First-principles data

Compound; Space group; Method; Result; experiment
Sr2CoO4; No. 64; r²SCAN+U; "G 69.1 GPa; Young's modulus (Y) 173 GPa; Poisson ratio 0.25; crystal density 5.39 g/cm³; bulk modulus 117 GPa; universal elastic anisotropy index 0.03"; -
jeppeite (K2Ti6O13); C2/m; DFT-r2SCAN; "G 60 GPa; Young's modulus (Y) 155 GPa"; Young's modulus 274.4 GPa (single crystal, whisker, along whisker axis)
GdZrP; I4/mmm; DFT-r2SCAN; "G 53 GPa; Young's modulus (Y) 134 GPa"; -
TiV2Ru; No. 71; DFT-r2SCAN; "G 101 GPa; Young's modulus (Y) 262 GPa; Poisson ratio 0.29; crystal density 7.49 g/cm³; bulk modulus 210 GPa; universal elastic anisotropy index 0.18"; -
Co2(TeO3)Cl2; No. 11; r²SCAN+U+rVV10; "G 24.0 GPa; Young's modulus (Y) 62.7 GPa; Poisson ratio 0.31; crystal density 4.59 g/cm³; bulk modulus 49.1 GPa; universal elastic anisotropy index 2.2"; -
Ni2Cu; No. 139; DFT-r2SCAN; "G 86.7 GPa; Young's modulus (Y) 227 GPa; Poisson ratio 0.31; crystal density 9.26 g/cm³; bulk modulus 198 GPa; universal elastic anisotropy index 0.94"; -
K2ZrSe3; No. 36; DFT-r2SCAN; "G 10 GPa; Young's modulus (Y) 26 GPa"; -
AgAuF5; P-1; DFT-r2SCAN; "G 12.9 GPa; Young's modulus (Y) 34.2 GPa; Poisson ratio 0.32; crystal density 6.20 g/cm³; bulk modulus 24.3 GPa; universal elastic anisotropy index 9.6"; -
Sc2Hf3TiN6; No. 12; DFT-r2SCAN; "G 183 GPa; Young's modulus (Y) 442 GPa; Poisson ratio 0.21; crystal density 9.36 g/cm³; bulk modulus 250 GPa; universal elastic anisotropy index 0.04"; -
HfPN3; No. 15; DFT-r2SCAN; "G 119 GPa; Young's modulus (Y) 301 GPa; Poisson ratio 0.27; crystal density 7.72 g/cm³; bulk modulus 208 GPa; universal elastic anisotropy index 1.0"; -
KBaMnFeVO5(PO4); C2/m; r²SCAN+U; "G 25 GPa; Young's modulus (Y) 64 GPa"; -
Y2HfIr4Si3; No. 115; DFT-r2SCAN; "G 66.6 GPa; Young's modulus (Y) 178 GPa; Poisson ratio 0.34; crystal density 11.4 g/cm³; bulk modulus 182 GPa; universal elastic anisotropy index 0.35"; -
LiEr3Ir2; P-3m1; DFT-r2SCAN; "G 47 GPa; Young's modulus (Y) 122 GPa"; -
La3BiO6; Ia-3; DFT-r2SCAN; "G 41 GPa; Young's modulus (Y) 110 GPa"; -
Ba2MgAl3Sn4; No. 115; DFT-r2SCAN; "G 22.9 GPa; Young's modulus (Y) 58.8 GPa; Poisson ratio 0.29; crystal density 5.07 g/cm³; bulk modulus 46.1 GPa; universal elastic anisotropy index 0.96"; -
Sr2Cu4AlSi; P-3m1; DFT-r2SCAN; "G 31.7 GPa; Young's modulus (Y) 81.8 GPa; Poisson ratio 0.29; crystal density 4.95 g/cm³; bulk modulus 61.7 GPa; universal elastic anisotropy index 3.0"; -
YCu5Si3; No. 62; DFT-r2SCAN; "G 61 GPa; Young's modulus (Y) 159 GPa"; -
CrFe2Ir; No. 119; DFT-r2SCAN; "G 80.2 GPa; Young's modulus (Y) 209 GPa; Poisson ratio 0.30; crystal density 11.4 g/cm³; bulk modulus 178 GPa; universal elastic anisotropy index 1.3"; -
Y2AlCrO6; No. 14; r²SCAN+U; "G 114 GPa; Young's modulus (Y) 289 GPa; Poisson ratio 0.27; crystal density 5.53 g/cm³; bulk modulus 209 GPa; universal elastic anisotropy index 0.14"; -
C28H32N2Si2; No. 2; r²SCAN+rVV10; "G 4.6 GPa; Young's modulus (Y) 12.0 GPa; Poisson ratio 0.32; crystal density 1.21 g/cm³; bulk modulus 9.5 GPa; universal elastic anisotropy index 5.8"; -
Fe5Si3; No. 123; DFT-r2SCAN; "G 87 GPa; Young's modulus (Y) 224 GPa"; Fe5Si3 (P63/mcm): Young's modulus 225 GPa (polycrystal, 273 K, flexural resonance)
RuRh2Ga4; I4/mmm; DFT-r2SCAN; "G 76.3 GPa; Young's modulus (Y) 201 GPa; Poisson ratio 0.31; crystal density 9.33 g/cm³; bulk modulus 180 GPa; universal elastic anisotropy index 0.47"; -
ScHfPd4Si2; Amm2; DFT-r2SCAN; "G 68.9 GPa; Young's modulus (Y) 182 GPa; Poisson ratio 0.32; crystal density 9.25 g/cm³; bulk modulus 169 GPa; universal elastic anisotropy index 0.84"; -
ScPdZn; No. 63; DFT-r2SCAN; "G 46 GPa; Young's modulus (Y) 122 GPa"; -
ScNi4Ag; No. 216; DFT-r2SCAN; "G 81.9 GPa; Young's modulus (Y) 211 GPa; Poisson ratio 0.29; crystal density 8.29 g/cm³; bulk modulus 166 GPa; universal elastic anisotropy index 0.07"; -
Mn3Al5; Cmmm; DFT-r2SCAN; "G 86.0 GPa; Young's modulus (Y) 200 GPa; Poisson ratio 0.16; crystal density 4.40 g/cm³; bulk modulus 99.1 GPa; universal elastic anisotropy index 0.31"; -
Sc2Si; No. 62; DFT-r2SCAN; "G 50.0 GPa; Young's modulus (Y) 125 GPa; Poisson ratio 0.25; crystal density 3.19 g/cm³; bulk modulus 84.1 GPa; universal elastic anisotropy index 0.15"; -
Cu2InAlSe2S2; No. 1; DFT-r2SCAN; "G 29 GPa; Young's modulus (Y) 77 GPa"; -
Tc2Os7C; No. 187; DFT-r2SCAN; "G 260 GPa; Young's modulus (Y) 645 GPa"; -
DyTl; No. 221; DFT-r2SCAN; "G 19.6 GPa; Young's modulus (Y) 53.2 GPa; Poisson ratio 0.36; crystal density 11.4 g/cm³; bulk modulus 61.9 GPa; universal elastic anisotropy index 3.2"; -
TlLaSe2; Fd-3m; r²SCAN+rVV10; "G 22 GPa; Young's modulus (Y) 56 GPa"; -
kotoite (trimagnesium diborate); -; DFT-r2SCAN; "G 86.2 GPa; Young's modulus (Y) 213 GPa; Poisson ratio 0.24; crystal density 3.10 g/cm³; bulk modulus 134 GPa; universal elastic anisotropy index 0.29"; density 3.1 g/cm³ (kotoite)